Simulation summary

r2SCAN gives MgNb4O10 (P1) (remark: signs depend on the cell's orientation) a piezoelectric matrix element e31 (stress-charge form) of 0.07 C/m², a piezoelectric matrix element e32 (stress-charge form) of 0.12 C/m², a piezoelectric matrix element e33 (stress-charge form) of -0.46 C/m², a piezoelectric matrix element e34 (stress-charge form) of 0.07 C/m², a piezoelectric matrix element e35 (stress-charge form) of 0.31 C/m² and a piezoelectric matrix element e36 (stress-charge form) of 0.26 C/m².
r2SCAN + SOC predicts that holes in Li2B6O9F2 (Cc) (remark: The holes are so heavy that they may hop rather than move in bands, which the calculation assumes) has a Seebeck coefficient at 600 K and a carrier concentration of 1e+18 cm⁻³ of 771 uV/K, a Seebeck coefficient at 600 K and a carrier concentration of 1e+19 cm⁻³ of 572 uV/K, a Seebeck coefficient at 600 K and a carrier concentration of 1e+20 cm⁻³ of 374 uV/K and a Seebeck coefficient at 600 K and a carrier concentration of 1e+21 cm⁻³ of 172 uV/K.
HSE06 gives GaSiO3 (P-31m) (+2.25% shear strain between [1-100] and [0001]) an electron effective mass of 0.40 m_0.
r2SCAN+U gives KNiPO4 (R-3) a magnetization M of 0.00 μB/atom.
r2SCAN predicts that titanium tin carbide MAX phase(10-10) surface (P6_3/mmc) (terminated by Sn (out of Ti2Sn) over 2 Ti (out of Ti2Sn) and 2 C) has an E_vac − EF of 3.94 eV.
r2SCAN+rVV10 predicts that chalcopyrite silver gallium ditelluride has an EFG Vzz (Ag) of 2.61 ×10²¹ V/m², an asymmetry parameter η of the Ag EFG tensor of 0.00, an EFG Vzz (Ga) of -0.05 ×10²¹ V/m², an asymmetry parameter η of the Ga EFG tensor of 0.00, a magnitude of the Ga quadrupole coupling constant of 0.209 MHz and a Ga NQR frequency ν_NQR (highest line) of 0.104 MHz.
r2SCAN predicts that VCrFe2 (F-43m) (remark: doubtful) has a magnetization M of 0.73 μB/atom.
r2SCAN predicts that zinc(II) sulfide (P3m1) has a V/N of 19.6 Å³/atom. Experimentally, ZnS (4-layer polytype, P63mc) has a volume of 19.81 Å³/atom (diffraction).
PBE0 gives an oxygen–vacancy defect pair (O_N–Va_Si) in sinoite (disilicon dinitride oxide) (remark: O_N–v_Si can rearrange into a lower defect; the host may rearrange around v_Si(-2); v_Si can rearrange into a lower defect) an E_bind (positive means attraction) for O_N (q = +1) + Va_Si (q = -2) → (O_N-Va_Si) (q = -1) of 3.73 eV.
r2SCAN gives MgTiAl2 (P4/mmm) an ε″ (interband, 0.5 eV) of 45, an ε″ (interband, 0.75 eV) of 68, an ε″ (interband, 1 eV) of 33, an ε″ (interband, 1.25 eV) of 22, an ε″ (interband, 1.5 eV) of 22 and an ε″ (interband, 2 eV) of 21.
r2SCAN + SOC gives conduction electrons in calcite-type nitrate of soda a Seebeck coefficient at 900 K and a carrier concentration of 1e+18 cm⁻³ of -760 uV/K, a Seebeck coefficient at 900 K and a carrier concentration of 1e+19 cm⁻³ of -562 uV/K, a Seebeck coefficient at 900 K and a carrier concentration of 1e+20 cm⁻³ of -364 uV/K and a Seebeck coefficient at 900 K and a carrier concentration of 1e+21 cm⁻³ of -174 uV/K.
r2SCAN gives TaCo3 (I4/mmm) a V/N of 12.1 Å³/atom. When TaCo3 (Pm-3m) is measured, the volume is 12.36 Å³/atom (diffraction).